Crystal	Symmetry	Case	Theory	Result	measured
CuCNS	P63mc	-	SCAN0	calculated minimum direct band gap 4.481 eV	CuCNS (rhombohedral beta-CuCNS, R3m): smallest direct gap 3.84 eV (film, UV-vis absorption)
RbMg4Bi2Sb	P4/mmm, #123	-	r²SCAN+rVV10	energy above the convex hull 0.0 meV/atom; E_coh 2.52 eV per atom; crystal density 4.76 g/cm^3; DFT+SOC formation energy -0.505 eV per atom	-
Zr2Si2TeS	P4mm, #99	-	r²SCAN	barycentre of the filled part of the Te 5p band referenced to the Fermi energy -3.23 eV; electron occupation of the 3p subshell per sulfur atom 4.6; barycentre of the filled part of the S 3p band referenced to the Fermi energy -3.99 eV	-
Hf2Ti2As	P-3m1, #164	-	GGA-PBEsol	lowest Γ-point phonon frequency excluding acoustic modes (imaginary reported as negative) 77.14 1/cm	-
C23H27BrO4	P1	-	r²SCAN+rVV10	density of states effective mass for electrons 11 m₀; Nc at 300 K 8.6e+20 cm⁻³; E_CB2 − E_CB1 0.74 eV; hole mass 11 m₀; valence-band density-of-states effective mass 8.3 m₀; valence band effective density of states Nv at 300 K 6e+20 cm⁻³	-
SrW6O12	R-3, #148	-	r²SCAN	crystal density 9.85 g/cm^3; decomposition energy ΔEd (compound minus competing phases) 21 meV/atom; E_coh 6.61 eV per atom	-
perovskite praseodymium scandium oxide	-	calculated at 600 K	r²SCAN	a-axis lattice thermal conductivity of a single 100 nm grain 2.1 W/mK; κL along b in a single 100 nm grain 2.2 W/mK; κL along c in a single 100 nm grain 2.3 W/mK	-
KAl2(PO4)2F·4H2O	Pba2, #32	-	r²SCAN + spin-orbit coupling	VB spin splitting 0.00 meV; conduction band spin-splitting energy 0.00 meV	-